formula & space group & system & functional & result & observed \\
\hline
Ir3Hf3Ge2Si & P-62m, no. 189 & - & a learned potential, harmonic, on a structure that the potential relaxed and DFT didn't & MLIP ratio of the top to the bottom of the first phonon gap (1 if gapless) 1.04; EZP (ML potential) 31.4 meV atom⁻¹; vibrational entropy at 298 K from a machine-learning potential 313.2 J/(mol K) & - \\
GeSi2O6 & I-42m, no. 121 & - & PET-MAD, harmonic (on a structure that the potential relaxed and DFT didn't) & MLIP ratio of the top to the bottom of the first phonon gap (1 if gapless) 1.05; EZP (ML potential) 94.8 meV atom⁻¹; vibrational entropy at 298 K from a machine-learning potential 144.0 J/(mol K); harmonic heat capacity at 298 K by a learned potential 142.2 J/(mol K) & - \\
CaO & - & - & PET-OMAD-S (machine-learned potential) & direction-averaged CLTE at 300 K 12.00 10⁻⁶/K; average Grüneisen parameter at 300 K 1.524; Cp at 300 K 43.10 J/(mol K); entropy at 298.15 K 41.24 J/(mol K) & linear thermal expansion coefficient = 13.8 10⁻⁶/K (cubic, 293 to 1273 K), Grüneisen parameter = 1.27, heat capacity = 42.8 J/(mol K), standard entropy = 9.5 cal/(mol K) (cubic) \\
Tl3Ca & Pm-3m, no. 221 & - & PET-OMAD-S (machine-learned potential) & lowest optical-branch frequency at the BZ center (negative for an imaginary mode) 51.98 1/cm; direction-averaged CLTE at 300 K 30.28 10⁻⁶/K; average Grüneisen parameter at 300 K 2.226; Cp at 300 K 104.40 J/(mol K); entropy at 298.15 K 218.36 J/(mol K) & - \\
Na12BeTe3F8 & I-43m & - & PBEsol, quasi-harmonic to first order, at constant pressure, with the electrons' part, if any & Cp at 300 K (PBEsol) 569 J/(mol K) & - \\
Be & P63/mmc, no. 194 & at 4.5 GPa & PET-OMAD-S (machine-learned potential) & entropy at 298.15 K 8.332 J/(mol K) & Be (P63/mmc) at ambient pressure: standard entropy = 9.44 J/(mol K) (298 K) \\
AlCd3Ba2 & Pmc21, no. 26 & - & a learned potential, harmonic, on a structure that the potential relaxed and DFT didn't & MLIP ratio of the top to the bottom of the first phonon gap (1 if gapless) 1.3; EZP (ML potential) 17.4 meV atom⁻¹; vibrational entropy at 298 K from a machine-learning potential 288.0 J/(mol K) & - \\
AuPt2Sc3 & P-3m1, no. 164 & - & GGA-PBEsol & direction-averaged CLTE at 300 K 13.60 10⁻⁶/K; average Grüneisen parameter at 300 K 2.493; Cp at 300 K 150.66 J/(mol K); entropy at 298.15 K 265.68 J/(mol K) & - \\
ZnCdO2 & R3m, no. 160 & - & GGA-PBEsol & lowest optical-branch frequency at the BZ center (negative for an imaginary mode) 60.95 1/cm; direction-averaged CLTE at 300 K 3.359 10⁻⁶/K; average Grüneisen parameter at 300 K 0.468; Cp at 300 K 83.40 J/(mol K); entropy at 298.15 K 104.76 J/(mol K) & - \\
Ir2PrB2 & Fddd, no. 70 & - & PBEsol, quasi-harmonic to first order, at constant pressure & Cp at 300 K (PBEsol) 105.0 J/(mol K) & - \\
Li2AuSn & F-43m & at 8 GPa & PET-OMAD-S (machine-learned potential) & lowest optical-branch frequency at the BZ center (negative for an imaginary mode) 148.5 1/cm; direction-averaged CLTE at 300 K 13.27 10⁻⁶/K; average Grüneisen parameter at 300 K 1.651; Cp at 300 K 89.72 J/(mol K); entropy at 298.15 K 120.64 J/(mol K) & - \\
ThCr2Si2-type Co2ScSi2 & - & - & PET-OMAD-S (machine-learned potential) & lowest optical-branch frequency at the BZ center (negative for an imaginary mode) 196.6 1/cm; direction-averaged CLTE at 300 K 8.413 10⁻⁶/K; average Grüneisen parameter at 300 K 1.542; Cp at 300 K 106.95 J/(mol K); entropy at 298.15 K 109.25 J/(mol K) & - \\
Sn4BaTe5 & I4/m, no. 87 & temperature: 300 & PET-OMAD, anharmonic (SCPH), at 300 K (on a structure that the potential relaxed and DFT didn't) & mean atomic volume at 300 K by SCPH with a machine-learned force field (MLFF) 34.20 Å³/atom; vibrational entropy at 300 K from SCPH with a machine-learning potential 521 J/(mol K) & - \\
rock-salt ZrN & Fm-3m, no. 225 & - & PBEsol, harmonic & ω_upper/ω_lower for the first phonon band gap (PBEsol, 1 if none) 1.87; zero-point vibrational energy calculated with PBEsol 62.9 meV atom⁻¹; phonon entropy at 298 K calculated with the PBEsol functional 37.8 J/(mol K) & standard entropy = 38.9 J/(mol K) (298 K) \\
KSnBi & P63mc & - & PET-OMAD-S (machine-learned potential) & lowest optical-branch frequency at the BZ center (negative for an imaginary mode) 26.84 1/cm; direction-averaged CLTE at 300 K 20.85 10⁻⁶/K; in-plane (⊥ c) coefficient of linear thermal expansion at 300 K 4.226 10⁻⁶/K; αc at 300 K 54.10 10⁻⁶/K; average Grüneisen parameter at 300 K 1.129; Cp at 300 K 75.15 J/(mol K) & - \\
Ti3GeC2 & P63/mmc & - & PBEsol with the coupling to phonons & Sommerfeld constant γ 5.82 mJ/(mol K²) & Sommerfeld coefficient = 6.42 mJ/(mol K²) (MAX phase, low-temperature heat capacity) \\
B1 SrSe & - & - & GGA-PBEsol & direction-averaged CLTE at 300 K 14.44 10⁻⁶/K; average Grüneisen parameter at 300 K 1.457; Cp at 300 K 49.42 J/(mol K); entropy at 298.15 K 81.20 J/(mol K) & - \\
AlBaGe & P63/mmc, no. 194 & - & r2SCAN+rVV10, harmonic & upper bound over lower bound of the lowest forbidden phonon frequency range (DFT-r2SCAN, 1 if there is none) 1.57; vibrational zero-point energy at the r²SCAN level 28.1 meV atom⁻¹; phonon entropy at 298 K calculated with r2SCAN 115.5 J/(mol K) & - \\
alpha-alane (AlH3) & - & at 6 GPa & GGA-PBEsol & lowest optical-branch frequency at the BZ center (negative for an imaginary mode) 284.8 1/cm; direction-averaged CLTE at 300 K 4.965 10⁻⁶/K; in-plane (⊥ c) coefficient of linear thermal expansion at 300 K 5.278 10⁻⁶/K; αc at 300 K 4.338 10⁻⁶/K; average Grüneisen parameter at 300 K 0.442; Cp at 300 K 37.528 J/(mol K) & AlH3 (R-3c) at ambient pressure: heat capacity = 41.16 J/(mol K) (298.15 K, low-temperature calorimetry) \\
SnSi7 & P-4m2 & - & GGA-PBEsol & lowest optical-branch frequency at the BZ center (negative for an imaginary mode) 74.81 1/cm; direction-averaged CLTE at 300 K 2.918 10⁻⁶/K; average Grüneisen parameter at 300 K 0.464; Cp at 300 K 165.68 J/(mol K); entropy at 298.15 K 180.64 J/(mol K) & - \\
B2 ScCu & Pm-3m & - & PET-OMAD-S (machine-learned potential) & direction-averaged CLTE at 300 K 13.61 10⁻⁶/K; average Grüneisen parameter at 300 K 1.541; Cp at 300 K 48.54 J/(mol K); entropy at 298.15 K 74.28 J/(mol K) & - \\
Pb3Se2Te & P-3m1 & - & GGA-PBEsol & lowest optical-branch frequency at the BZ center (negative for an imaginary mode) 44.39 1/cm; direction-averaged CLTE at 300 K 18.56 10⁻⁶/K; in-plane (⊥ c) coefficient of linear thermal expansion at 300 K 18.84 10⁻⁶/K; αc at 300 K 17.99 10⁻⁶/K; average Grüneisen parameter at 300 K 2.068; Cp at 300 K 152.76 J/(mol K) & - \\
B1 KI & - & - & PET-OMAD-S (machine-learned potential) & direction-averaged CLTE at 300 K 38.78 10⁻⁶/K; average Grüneisen parameter at 300 K 1.446; Cp at 300 K 51.84 J/(mol K); entropy at 298.15 K 109.82 J/(mol K) & linear thermal expansion coefficient = 42 10⁻⁶/K (single crystal), Grüneisen parameter = 1.63 (298 K, thermal expansion), heat capacity = 52.93 J/(mol K) (298 K), standard entropy = 24.9 cal/(mol K) (298 K) \\
BiAgSe2 & P-3m1, no. 164 & - & a learned potential, harmonic, at constant volume, on a structure that the potential relaxed and DFT didn't & harmonic heat capacity at 298 K by a learned potential 98.0 J/(mol K) & - \\